Simulation summary

InAl3P4 [R3m] was studied in r2SCAN+rVV10, where its theoretical Eg equals 1.4 eV.
Experimentally, ZrAs (P63/mmc) has a volume of 20.16 Å³/atom (diffraction). Within r2SCAN+rVV10, ZrAs [Fm-3m, no. 225] is found to have a volume of 20 Å³/atom.
GaBP2 [P-4m2] (-0.5% biaxial strain in the (001) plane) was studied in rSCAN, where its theoretical smallest valence-to-conduction band gap at the same k-point equals 0.968 eV.
Li₂SiP₂ [Cc, no. 9] was studied in HSE06, where its ΔEf equals -0.6 eV atom⁻¹.
RhPtAl₂ [P4/mmm, no. 123] was studied in PBEsol, where its near-Fermi-level density of states (DOS, window half-width ≈ 0.2 eV) equals 0.399 states/eV per atom, its ⟨vF⟩ equals 5.920 10⁵ m/s, its elastic modulus C11 equals 215.9 GPa, its elastic modulus C12 equals 235.6 GPa, its elastic modulus C13 equals 159.5 GPa and its elastic modulus C33 equals 327.5 GPa.
Experiment gives Li3VO4 (Pmn21) an optical gap of 3.87 eV (single crystal, UV-visible transmission edge). Li₃VO₄ [Pmn2₁, no. 31] was studied in DD-r2SCANH, where its theoretical Eg equals 7.5 eV.
Within r2SCAN+U fit to orders, Monte Carlo, Pb2VTcO6 [P4/mbm] (transition: Néel) is found to have a T_N from exchange constants fitted to spin-configuration energies of 952 K.
Within PBE, LiF [Fm-3m] (+1.5% uniaxial strain along [001], other dimensions held) (remark: doubtful) is found to have a directional harmonic mean hole mass ⟨1/mh*⟩⁻¹ of 2.354 m0.
Within an optimally tuned hybrid (PBE-based, with a spin-orbit correction), BaPb₂Cl₆ [P-62m, no. 189] is found to have a theoretical smallest vertical gap minus fundamental gap at the optimally tuned hybrid level of 0.16 eV.
Within GLLB-SC, SrAlGeH [P3m1] (-1% biaxial strain in the (0001) plane) is found to have an average electron effective mass of 0.26 m0.
Within r2SCAN, Cs3MgCl5 [I4/mcm] is found to have a volume of 35 Å³/atom.
Within r2SCAN, Ga2Al4O9 [P-3c1] is found to have a theoretical Eg of 5.5 eV.
Ba₂ThO₄ [Pbam, no. 55] was studied in PBEsol, where its density equals 7.22 g/cc.
Within r2SCAN+rVV10, Pb2TeCl2 [P-3m1] is found to have a density of 6.58 g/cc, a formation energy with respect to competing phases of 58 meV atom⁻¹ and an E_coh per atom of 3.28 eV atom⁻¹.
AuPd₂Sn [P-6m2, no. 187] was studied in r2SCAN, where its ΔEf equals -0.2 eV atom⁻¹.
ZrCuGe [Pnma, no. 62] was studied in r2SCAN, where its volume equals 16 Å³/atom.
BaSr₂Hg₃ [P-3m1, no. 164] was studied in r2SCAN (remark: doubtful: it includes the strain energy of another functional's geometry), where its ΔEf equals -0.6 eV atom⁻¹.
Within r2SCAN+D3(BJ), ordered ZnS₀.₅Se₀.₅ [P-4m2, no. 115] ((001) plane strained biaxially by +4.5%, remaining dimensions unchanged) is found to have an energy relative to the unstrained structure of 38.05 meV atom⁻¹ and an average of the two in-plane principal stresses (tension taken as positive) of 6.035 GPa.
Within r2SCAN, Lu₂TlC [P6₃/mmc, no. 194] is found to have a density of 11.20 g/cc, a formation energy with respect to competing phases of -15 meV atom⁻¹, an E_coh per atom of 5.15 eV atom⁻¹ and a DOS(EF) of 0.38 per eV per atom.
Within rev-vdW-DF2, Cu3Au-type Pd₃Sn is found to have a theoretical Eg of 0.0 eV.
Within MACE-MPA-0+D3(BJ) (machine-learned potential), ordered InSe₀.₆₂₅S₀.₃₇₅ [P3m1, no. 156] (shear strain of +2.25% between the [1-100] and [11-20] directions) is found to have an energy relative to the unstrained structure of 0.996 meV atom⁻¹ and a τ_shear of 0.487 GPa.
Within HSE06, TlAgCd₂Se₄ [I-42m, no. 121] is found to have a theoretical Eg of 0.7 eV.
BiAuO₃ (010) [Ama2, no. 40] (6.6-Å-thick slab) was studied in PBEsol, where its surface energy equals 0.7 J/m².
YAg₂Sn [Fm-3m, no. 225] was studied in PBEsol, where its compression modulus equals 86 GPa.
As measured, unstrained Pt2Si (I4/mmm) has a volume of 15.49 Å³/atom (diffraction). Within PBE, Pt₂Si [I4/mmm, no. 139] (+0.75% axial strain in the [100] direction) is found to have a volume of 16 Å³/atom.
As measured, unstrained NaPF6 (Fm-3m) has a volume of 13.79 Å³/atom (diffraction). NaPF6 [Fm-3m] (+1.5% biaxial strain in the (001) plane) was studied in vdW-DF-C09, where its volume equals 15 Å³/atom.
A neutral As-on-Co antisite in CoAs2 [P-1] (36-atom cell, Co-rich) was studied in PBEsol, where its defect formation enthalpy ΔHf equals 3.9 eV.
BeTi(PO₄)₂ [C2, no. 5] was studied in r2SCAN, where its theoretical smallest valence-to-conduction band separation at the same k-point equals 3.76 eV.
DyCoB₂ [Pnma, no. 62] was studied in PBE, where its modulus of elasticity in shear equals 105 GPa and its Young's modulus of elasticity equals 259 GPa.
Rb₂CuInI₆ [I4, no. 79] was studied in HSE06, where its theoretical Eg equals 0.8 eV.
Within r2SCAN, Li3B5O9 [P212121] is found to have a ΔEf of -2.5 eV atom⁻¹.
Within a symmetry test for piezoelectricity, SnF₃ [R-3, no. 148] is found to have a maximum piezoelectric energy-harvesting FOM (e31,f)²/(ε_0ε_r) of 0.0 GPa, a hydrostatic piezoelectric charge coefficient of 0.0 pC/N, a largest shear component of the piezoelectric tensor dij of 0.0 pC/N and a maximum thickness-shear mode (TSM) coupling k² of 0.0 %.